Calculated properties

tetragonal Sr2Pt4Zn3In [P-4m2], Tl(In), substituted fraction x = 1/4 | optB86b-vdW | density of states within about 0.4 eV of the Fermi level: 0.362 states/eV per atom
triclinic FrGaSSe [P-1], (100) facet, 11.1-Å-thick slab | r2SCAN meta-GGA | surface energy: 0.37 J/m2
CaRhIr2Al4 [R-3m] | r2SCAN meta-GGA | interband ε2 (0.5 eV): 33 | interband ε2 (0.75 eV): 38 | interband ε2 (1 eV): 20 | interband ε2 (1.25 eV): 20 | interband ε2 (1.5 eV): 21 | interband ε2 (2 eV): 20
tetragonal Ni5Cu2Ga [I4/mmm] | r2SCAN meta-GGA | plasma frequency: 4.35 eV | rms Fermi velocity: 3.95 ×10⁵ m/s | resistivity times mean free path: 12.0 ×10⁻¹⁶ Ω m² | lowest plasma frequency: 4.31 eV | highest plasma frequency: 4.42 eV | resistivity times mean free path along best axis: 11.7 ×10⁻¹⁶ Ω m²
orthorhombic barium silicide [Pnma] | r2SCAN meta-GGA | energy of formation: -0.46 eV/atom; vs expt.: formation enthalpy = -140 kJ/mol (powder, Knudsen effusion vapour pressures)
monoclinic K3Ta2AsS11 [Cc] | r2SCAN meta-GGA | hole mass (along [10−1]): 4.8 m_e | hole mass (at 22° from [101]): 15 m_e | hole mass (along b): 38 m_e
orthorhombic TbVO3 [Pnma] | r2SCAN meta-GGA | energy of formation: -3.32 eV/atom
tetragonal Mg2Cd3Se5 [I-4m2] | r²SCAN+rVV10 and r²SCAN (remark: signs depend on the cell's orientation) | piezoelectric strain coefficient (d15): -9.8 pC/N | piezoelectric strain coefficient (d31): -5.4 pC/N